First-principles data

[PBE] Co2CaP2 [I4/mmm, no. 139]: density = 5.13 g/cm³, energy above competing phases = -56 meV/atom, cohesive energy = 4.65 eV/atom, states at Fermi level = 0.52 per eV per atom
[PBEsol] GaBaSiH [P3m1, no. 156]: lattice constant a = 4.249 Å, lattice constant c = 5.088 Å, density = 4.929 g/cm³, mean distance to the nearest neighbour = 2.124 Å; vs measured: a = 4.293, c = 5.186 Å (powder, diffraction)
[r2SCAN+rVV10] RbCl3 [P4/mmm, no. 123]: density = 2.33 g/cm³, energy above competing phases = 76 meV/atom, cohesive energy = 2.42 eV/atom
[r2SCAN] PbBaO2 [Pm, no. 6]: formation energy = -2.02 eV per atom
[PBE+D3(BJ)] CrNbS4 [Cm], sheet, 2 layers: cleavage energy = 0.58 J/m²
[r2SCAN] ScAlBr6 [C2]: calculated band gap = 3.31 eV
[r2SCAN] Ta2As [Pnma]: shear modulus = 67 GPa, Young's modulus = 182 GPa
[PBEsol+DMFT at 600 K] MnTiO3 [Pnma]: magnetic ions' share of the states at the poorer edge of the gap by DMFT, taken as 0 if there is no gap or a wide band sets it = 1 %, mean lasting moment of the Mn atoms by DMFT = 4.8 μB
[PBEsol] NiTiP [Pnma, no. 62] (remark: metallic, and in good metals electrons carry most of the heat): Debye mean of the sound speeds = 4.67 km/s, highest sound speed in any direction = 7.84 km/s, lowest sound speed in any direction = 3.86 km/s, acoustic impedance of a polycrystal = 47.5 MRayl, least lattice thermal conductivity at 300 K by Cahill's model = 1.32 W/(m K)
[r2SCAN] Ti2CuLiO3 [P4/mmm, no. 123]: volume = 9.7 Å³ per atom
[PBE] TiNbC2 [R-3m], (11-20) surface, 4.6 Å film: density of states within about 0.2 eV of the Fermi level = 0.573 states/eV per atom
[r2SCAN] 350 °C-annealed GaSb with an AlSb content of 40% and zinc doping of 10^19.35 cm⁻³ (growth conditions: 695 °C, anion share 0, 10^−4 bar hydrogen): log10 of the holes per cm³ = 19.35, log10 of the solubility per cm³ = 20.20, supersaturation = -0.375 eV